First-principles data

Within r2SCAN+U, AgFeO2 in C2/c (remark: without LO-TO splitting) is found to have a maximum zone-center phonon frequency (no LO-TO splitting) of 595 cm^-1. Experimentally, AgFeO2 (3R delafossite, R-3m) has a highest zone-centre phonon of 645 cm⁻¹ (single crystal, 300 K, Raman spectroscopy).